Q: What does r2SCAN+U give for CoMnCrO4 [P4122]?
A: The average volume per atom is 10.3 Å³/atom.

Task: estimate the r2SCAN+U+rVV10 result for Rb3NaCr2Cl9 [P-3m1].
Answer: E above hull 18 meV/atom and crystallographic density D_x 3.11 g/cm³

Q: What does r2SCAN+U give for inverse weberite MnFeF5·2H2O?
A: The u_rms(O) along a at 298 K is 0.134 angstrom, the root-mean-square displacement of oxygen atoms along b at 298 K is 0.224 angstrom, the root-mean-square displacement of oxygen along the c axis at 298 K is 0.122 angstrom, the u_rms(H) along a at 298 K is 0.170 angstrom, the root-mean-square displacement of hydrogen atoms along b at 298 K is 0.237 angstrom and the root-mean-square displacement of hydrogen along the c axis at 298 K is 0.179 angstrom.

Q: What does r²SCAN give for Mg6Au2Al [Immm, #71]?
A: The width of the hyperbolic frequency range is 0.00 eV and the average interband ε₂ between 800 and 2500 nm is 85.

Q: What does r²SCAN give for PtIn3Ga [C2/m, #12]?
A: The Re ε_r at 633 nm wavelength is -16 and the Im(ε) at 633 nm is 27.

Task: estimate the r²SCAN result for Ca2LaPtO6 [P21/c, #14].
Answer: magnetization M 0.10 μB per atom

Q: What does r²SCAN give for Li4RhGeO6 [C2]?
A: The average volume per atom is 8.7 Å³/atom.

Q: What does GGA-PBEsol give for FeCo7 [P-6m2] (remark: doubtful: the cell isn't fully relaxed)?
A: The density of electronic states g(E) within roughly 0.4 eV on either side of the Fermi level is 1.161 states/eV per atom, the spin polarisation near the Fermi level is -28.76 % and the highest spin moment of any atom is 2.138 Bohr magnetons.

Task: estimate the r2SCAN+rVV10 result for BSeCl [P63mc].
Answer: crystallographic density D_x 3.67 g/cm³, decomposition energy (negative if stable) 9 meV/atom and E_coh 4.06 eV/atom

Q: What does HSE give for Tl3SCl [C2/m, #12]?
A: The computed energy gap is 0.59 eV.

Task: estimate the PET-MAD-S 1.6 (machine-learned potential) result for GaB2As3 [Imm2, #44].
Answer: average volume per atom 16.3 Å³/atom

Task: estimate the r2SCAN + SOC result for p-type transport in LuGaO3 [P63/mmc, #194].
Answer: maximum S²σ/τ at 300 K 8.9 ×10¹⁰ W/(m K² s), maximum S²σ/τ at 600 K 19 ×10¹⁰ W/(m K² s) and maximum S²σ/τ at 900 K 28 ×10¹⁰ W/(m K² s)

Q: What does r2SCAN+U give for Li4Mn9Fe2GeO16 [P-4m2, #115]?
A: The net magnetization after relaxing the spin orientations is 0.18 T and the net magnetic moment per magnetic atom with unconstrained spin directions is 0.56 Bohr magnetons.

Q: What does r2SCAN+rVV10 give for Sr3SiO [Pnma, #62]?
A: The computed min. direct gap is 0.48 eV.
Experiment gives Sr3SiO (Pnma) an optical gap of 0.84 eV (from a Tauc plot for a direct gap, at room temperature, by diffuse reflectance, on a pressed powder).

Task: estimate the r²SCAN result for Zr6RhAu [Pm-3, #200].
Answer: Zr 4d PDOS at E_F (states/eV/Zr atom) 1.34, Rh 4d PDOS at E_F (states/eV/Rh atom) 0.52 and Au 5d PDOS at E_F (states/eV/Au atom) 0.12

Task: estimate the r2SCAN's bands fitted to HSE06's (with spin-orbit coupling) result for Cd4ZnTe5 [R3m].
Answer: input bandgap (HSE06+SOC) 1.39 eV

Q: What does r²SCAN give for HfVFe [Amm2]?
A: The density of states at the Fermi level with spin-orbit coupling is 0.74 per eV per atom and the cohesion energy calculated with SO coupling is 5.24 eV/atom.

Task: estimate the HSE06 + SOC result for conduction electrons in ordered Hf0.5Zr0.5O2 [P4/nbm, #125].
Answer: S at carrier concentration 1e+18 cm⁻³ and T = 600 K -560 μV K⁻¹, S at carrier concentration 1e+19 cm⁻³ and T = 600 K -363 μV K⁻¹, S at carrier concentration 1e+20 cm⁻³ and T = 600 K -177 μV K⁻¹ and S at carrier concentration 1e+21 cm⁻³ and T = 600 K -52 μV K⁻¹

Q: What does HSE give for NaLa2GaS5 [Cmc21, #36]?
A: The computed min. direct gap is 2.28 eV and the computed E_gap with SO coupling is 2.15 eV.

Task: estimate the r²SCAN result for LaP7 [P21/c, #14].
Answer: electron polaron coupling constant α 0.501, electron polaron stabilization energy 11 meV and effective longitudinal optical phonon frequency 22 meV

Q: What does r2SCAN+rVV10 give for Nb3Pt (100) [Pm-3n] grown on zinc thioaluminate (100) [Fd-3m]?
A: The shortest nearest-neighbour distance across the interface is 2.48 angstrom and the interfacial dipole energy is -0.629 eV.

Q: What does rVV10 give for PbFe2I6 [C2/m]?
A: The lowest Γ-point phonon frequency excluding acoustic modes (imaginary reported as negative) is 26.78 cm^-1.

Q: What does r²SCAN give for La5Si3 [I4/mcm, #140]?
A: The density of states at the Fermi energy is 0.78 per eV per atom.

Q: What does r²SCAN give for Li5Au6Sn [Immm]?
A: The CIELAB lightness L* is 89, the redness (a*) is 0.00, the CIELAB b* (+ yellow, − blue) is 2 and the CIELAB chroma C* is 2.